First-principles data

DFT-r2SCAN predicts that ScMoGe (P-62m) has a volume of 17.5 Å³/atom.
DFT-r2SCAN predicts that LaMnGa$_3$ (I-4m2) has a mean Bader charge (La) of 1.44 e, a mean Bader charge (Mn) of 0.33 e and a mean Bader charge (Ga) of -0.59 e.
DFT-r2SCAN gives Na$_6$WO$_6$ (R-3) (temperature: 300 K) a cubic forces at classical thermal displacements percent of harmonic of 20, a four phonon percent of heat carrying phonons scattering of 7 and a tunnelling percent of conductivity of 10.
As measured, Zn2GeO4 (R-3) has a volume of 13.41 Å³/atom (diffraction). HSEsol gives phenacite-type zinc germanate a volume of 13.0 Å³/atom.
DFT-HSE06 gives Li$_2$CdCrCl$_6$ (P1) a calculated least direct gap of 3.26 eV.
r²SCAN+rVV10 gives C$_{12}$H$_{15}$IO$_6$ (P2$_1$) a nearest neighbours (H–O) of 0.97 Å, a nearest neighbours (C–H) of 1.08 Å, a nearest neighbours (C–O) of 1.37 Å, a nearest neighbours (C–C) of 1.39 Å and a nearest neighbours (C–I) of 2.09 Å.
r²SCAN with HSE06 band edges gives the Mg$_{\mathrm{Cu}}$ defect in α-cuprous aluminum tetrachloride (in the growth limit that most favours this defect) a formation energy with Fermi level at valence band top (charge +1) of -0.07 eV, a formation energy with Fermi level at valence band top (charge 0) of 3.57 eV and a formation energy with Fermi level at valence band top (charge -1) of 6.41 eV.
DFT-r2SCAN gives BeMgHgSe$_3$ (Cm) (remark: doubtful) a hole mass (harmonic mean over directions) of 0.413 m_e.